Calculated properties

| Formula | Symmetry | Case | measured | Theory | Surface semilocal ionisation energy [eV] | Surface semilocal electron affinity [eV] |
|---|---|---|---|---|---|---|
| ScOI | R-3m, no. 166 | (0001) surface plane | - | r2SCAN+rVV10 | 5.26 | 3.85 |
| CuAlS2 | Pmc21, no. 26 | (010) surface plane | - | r2SCAN+rVV10 | 5.15 | 3.01 |
| SnAs2O7 | C2/c, no. 15 | (010) surface plane | - | r2SCAN+rVV10 | 8.61 | 5.14 |
| AlSb | F-43m, no. 216 | (110) surface plane | surface ionisation energy 5.22 eV (single crystal, (110) face, 2e+17 carriers per cm³, 300 K, p-type, photoemission threshold), surface electron affinity 3.6 eV ((110) face, photoelectric threshold minus the band gap) | r2SCAN+rVV10 | 5.06 | 3.63 |
| monoclinic Cu2SiS3 | - | (010) surface plane | - | r2SCAN+rVV10 | 5.37 | 3.72 |